Simulation summary

Task: estimate the r2SCAN result for Na2AgTaO4 in P2/c.
Answer: V/N 12.7 Å³/atom

Q: What does PBEsol give for inverse perovskite Sr3SnO?
A: The V/N is 26.5 Å³/atom.

Task: estimate the PET-OMAD-S (machine-learned potential) result for ordered CuI0.5Br0.5 in P-4m2, no. 115.
Answer: V/N 24.1 Å³/atom

Task: estimate the r2SCAN result for γ-MgAgSb.
Answer: V/N 24.6 Å³/atom
Experimentally, MgAgSb (I-4c2) has a volume of 22.27 Å³/atom (diffraction).

Q: What does HSE06+D3 give for LiSbTe2 in R-3m?
A: The V/N is 25.9 Å³/atom.

Task: estimate the LDA result for TiTaRu2 in P4/mmm.
Answer: V/N 14.5 Å³/atom

Task: estimate the r2SCAN result for Ba4Hg5O8I2 in P-1, no. 2.
Answer: V/N 25.2 Å³/atom

Q: What does r2SCAN give for AgAuP3 in C2/m, no. 12?
A: The V/N is 19.5 Å³/atom.

Task: estimate the GFN1-xTB (tight binding) result for GaInAs2 in P-4m2.
Answer: V/N 25.2 Å³/atom

Q: What does r2SCAN give for Zr6FeSb2 in P-62m, no. 189?
A: The V/N is 21.5 Å³/atom.

Task: estimate the r2SCAN result for Ba2Sr in P6_222, no. 180.
Answer: V/N 63.0 Å³/atom

Task: estimate the r2SCAN result for hcp Pb in P6_3/mmc, no. 194.
Answer: V/N 31.1 Å³/atom
As measured, Pb (P63/mmc) has a volume of 29.31 Å³/atom (diffraction).

Q: What does r2SCAN give for Ba2TbNbO6 in I4/m, no. 87?
A: The V/N is 15.2 Å³/atom.
Experimentally, it has a volume of 15.19 Å³/atom (diffraction).

Task: estimate the PBEsol result for hieratite (K2SiF6) (at 6 GPa).
Answer: V/N 12.3 Å³/atom
In the lab, K2SiF6 (Fm-3m) at ambient pressure shows a volume of 14.47 Å³/atom (diffraction).

Task: estimate the PET-OMat-S (machine-learned potential) result for WMoB in P3m1, no. 156.
Answer: V/N 13.0 Å³/atom

Task: estimate the r²SCAN+rVV10 result for Y2WO6 in P2/c.
Answer: V/N 12.3 Å³/atom
Experiment gives Y2WO6 (P212121) a volume of 12.98 Å³/atom (diffraction).

Q: What does r²SCAN+D4 give for SbPS4 in P-1?
A: The V/N is 24.5 Å³/atom.

Task: estimate the PBE+U result for delafossite LaCuO2 in R-3m, no. 166.
Answer: V/N 18.6 Å³/atom
When it is measured, the volume is 18.10 Å³/atom (diffraction).

Task: estimate the PBEsol result for Li2CuSb in F-43m.
Answer: V/N 15.3 Å³/atom

Task: estimate the r2SCAN result for SrFe2S4 in I4/m, no. 87.
Answer: V/N 22.4 Å³/atom

Q: What does r2SCAN give for RbSn in P4_2/nmc, no. 137?
A: The V/N is 44.4 Å³/atom.
In experiments on RbSn (I41/acd), the volume is 41.50 Å³/atom (295 K, diffraction).

Task: estimate the r²SCAN+rVV10 result for LiBH4 in Cc, no. 9.
Answer: V/N 8.0 Å³/atom

Task: estimate the r2SCAN result for KClF6 in R-3m.
Answer: V/N 14.3 Å³/atom

Task: estimate the PBE result for Bi2O3 in R-3m, no. 166.
Answer: V/N 20.3 Å³/atom
When Bi2O3 (P-421c) is measured, the volume is 16.88 Å³/atom (diffraction).

Task: estimate the r²SCAN+rVV10 result for half-Heusler LiZnAs in F-43m, no. 216.
Answer: V/N 17.0 Å³/atom

Task: estimate the r²SCAN+rVV10 result for Rb4HgCl6 in Im-3m, no. 229.
Answer: V/N 35.2 Å³/atom

Q: What does r²SCAN+rVV10 give for Ca3Ge2O4Te3 in R3m?
A: The V/N is 20.6 Å³/atom.

Task: estimate the HSE06 result for LuO(OH) in P2_1/m, no. 11.
Answer: V/N 10.5 Å³/atom

Task: estimate the PBE result for CeTiGeH in P4/nmm, no. 129.
Answer: V/N 16.9 Å³/atom

Q: What does PBE give for Er3Pd2ZnAl3 in P-62m, no. 189?
A: The V/N is 19.7 Å³/atom.

Q: What does r2SCAN give for YFe3CoB4 in P2_1/m, no. 11?
A: The V/N is 9.9 Å³/atom.

Task: estimate the r2SCAN result for Li2PdH3 in Pmma.
Answer: V/N 8.1 Å³/atom